triclinic AuPS4 (P-1, No. 2), Cl substitutional on S (Cl_S), Wyckoff position 2i (0.33, 0.97, 0.83) / r2SCAN+rVV10 with HSE06 band edges / zero-phonon line for electron capture in charge state +1: 1.28 eV / reorganisation energy λ for electron capture by a centre of charge +1: 0.60 eV / average vibrational quantum for electron capture by a centre of charge +1: 28 meV / classical energy barrier to non-radiative electron capture by the defect in charge state +1: 0.20 eV / luminescence band maximum for radiative capture of an electron by the defect with charge +1: 0.69 eV / full width at half maximum of the emission band at 300 K for electron capture at charge +1: 0.43 eV
Sc2VRh5B2 (P4/mbm) / r2SCAN meta-GGA / maximum atomic magnetic moment μ_max: 1.28 μ_B / saturation magnetization: 0.00 T / spin polarization ratio at the Fermi energy (absolute value): 0.00 % / energy change from FM to the most stable non-FM ordering: -13 meV per magnetic atom
monoclinic ZnVO3F (P21/m, No. 11), temp. 300 K / r2SCAN meta-GGA / frequency below which phonons contribute 50% of κL: 125 1/cm / frequency below which phonons contribute 90% of κL: 609 1/cm
Th2Hg3Sn3 (Pmmm) / r2SCAN meta-GGA / resistivity × MFP, worst axis: 16.3 ×10⁻¹⁶ Ω m²
trigonal AgNiRuF6 (P-31c, No. 163) / r2SCAN+U / computed band gap: 0.8 eV
hexagonal ScNi2Sn (P63/mmc, No. 194) / r2SCAN meta-GGA / absorption cross section per particle volume (C_abs/V) for a small sphere immersed in water, 400 to 700 nm: 11 μm²/μm³ / absorption cross section per particle volume (C_abs/V) for a small sphere immersed in water, 700 to 1350 nm: 5.3 μm²/μm³
Ir2AuZn4 (Cmmm) / r2SCAN meta-GGA / real part of the dielectric constant at a wavelength of 633 nm: -2.1 / imaginary relative permittivity (2nk) at 633 nm: 12
tetragonal Co2PtPdSi2 (P-4m2, No. 115) / MACE-MPA-0 (machine-learned potential) / mean atomic volume: 14 Å^3/atom
orthorhombic magnesium silicon nitride, +1.6% strain applied along the [001] axis / mBJ / computed lowest direct bandgap: 5.800 eV; vs expt.: MgSiN2 (Pna21): smallest direct gap 6.35 eV (film, optical transmittance)
Si29.4K7.8O62.8 glass / r2SCAN+rVV10 (remark: a learned potential made the glass; this method failed its lab check; its conductivities tend to be low) / 600 K thermal conductivity by the Allen-Feldman (AF) method: 0.948 W/mK
NaAg3O2 (Ibam) / r2SCAN meta-GGA / square root of the a-axis mean-square displacement of O at 298 K: 0.132 angstrom / root-mean-square displacement of oxygen atoms along b at 298 K: 0.119 angstrom / rms vibrational amplitude of oxygen in the c direction at 298 K: 0.115 angstrom
wurtzite-stannite copper cadmium germanium sulfide (Pmn21, No. 31), S vacancy (V_S), Wyckoff site 4b, x = 0.23, y = 0.84, z = 0.86, growth conditions minimizing the defect formation energy / r2SCAN with HSE06 band edges (remark: further charges may be stable) / formation energy (charge 0, Fermi level at VBM): 1.34 eV